As measured, Ni3Sn4 (C2/m) has a resistivity of 28.5 μΩ cm (polycrystal, 295 K, van der Pauw). As measured, Ni3Sn4 (monoclinic, C2/m) has a resistivity of 28.5 μΩ cm. Ni3Sn4 (space group R-3m) was studied in PBEsol with spin–orbit coupling, where its ρa(300 K) equals 5.6 μΩ-cm and its resistivity parallel to c at 300 K equals 15 μΩ-cm. NiAs-type IrSb was studied in r2SCAN, where its ρa(300 K) equals 20 μΩ-cm and its resistivity parallel to c at 300 K equals 29 μΩ-cm. Within r2SCAN, RhPd4Zn5 (space group P4/mmm) is found to have a ρa(300 K) of 6.0 μΩ-cm and a resistivity parallel to c at 300 K of 7.6 μΩ-cm. Ta2CrB2 (space group P4/mbm) was studied in r2SCAN, where its ρa(300 K) equals 38 μΩ-cm and its resistivity parallel to c at 300 K equals 30 μΩ-cm. Ni2AuGe4 (space group R-3m) was studied in r2SCAN, where its ρa(300 K) equals 11 μΩ-cm and its resistivity parallel to c at 300 K equals 27 μΩ-cm. Ba5Al5Sn (space group P-6m2) was studied in r2SCAN, where its ρa(300 K) equals 72 μΩ-cm and its resistivity parallel to c at 300 K equals 110 μΩ-cm. CaBe2Ge2-type LaIr2Si2 was studied in PBEsol with spin–orbit coupling, where its ρa(300 K) equals 31 μΩ-cm and its resistivity parallel to c at 300 K equals 190 μΩ-cm. Within r2SCAN, ZrPd2Pt5 (space group I4/mmm) is found to have a ρa(300 K) of 21 μΩ-cm and a resistivity parallel to c at 300 K of 50 μΩ-cm. Within r2SCAN, LaMgAg (space group P-62m) is found to have a ρa(300 K) of 110 μΩ-cm and a resistivity parallel to c at 300 K of 55 μΩ-cm. Within PBEsol, Co5Ni (space group Amm2) is found to have a ρa(300 K) of 3.2 μΩ-cm, an electrical resistivity along the b axis at 300 K of 2.3 μΩ-cm and a resistivity parallel to c at 300 K of 2.4 μΩ-cm. Within r2SCAN, NdNiGa (space group Pnma) is found to have a ρa(300 K) of 84 μΩ-cm, an electrical resistivity along the b axis at 300 K of 82 μΩ-cm and a resistivity parallel to c at 300 K of 83 μΩ-cm. Within PBEsol with spin–orbit coupling, Ba4PtGa3 (space group Pmm2) is found to have a ρa(300 K) of 120 μΩ-cm, an electrical resistivity along the b axis at 300 K of 220 μΩ-cm and a resistivity parallel to c at 300 K of 390 μΩ-cm. When KC8 (Fddd) is measured, the resistivity is 9.09 μΩ cm (stage-1 graphite intercalation compound, in the basal plane, 298 K, conductivity) and the resistivity is 526 μΩ cm (stage-1 graphite intercalation compound, along c, 298 K, conductivity). KC8 (space group Fddd) was studied in r2SCAN, where its ρa(300 K) equals 7.1 μΩ-cm, its electrical resistivity along the b axis at 300 K equals 7.2 μΩ-cm and its resistivity parallel to c at 300 K equals 240 μΩ-cm. Within r2SCAN, Ca3LaMg8 (space group R3m) is found to have a ρa(300 K) of 30 μΩ-cm and a resistivity parallel to c at 300 K of 34 μΩ-cm. In experiments on Ta2Ge (phase not stated), the resistivity is 330 μΩ cm (298 K). Within r2SCAN, Ta2Ge (space group I4/mcm) is found to have a ρa(300 K) of 70 μΩ-cm and a resistivity parallel to c at 300 K of 41 μΩ-cm. Cu2PSe4 (space group I-42m) was studied in r2SCAN, where its ρa(300 K) equals 110 μΩ-cm and its resistivity parallel to c at 300 K equals 120 μΩ-cm.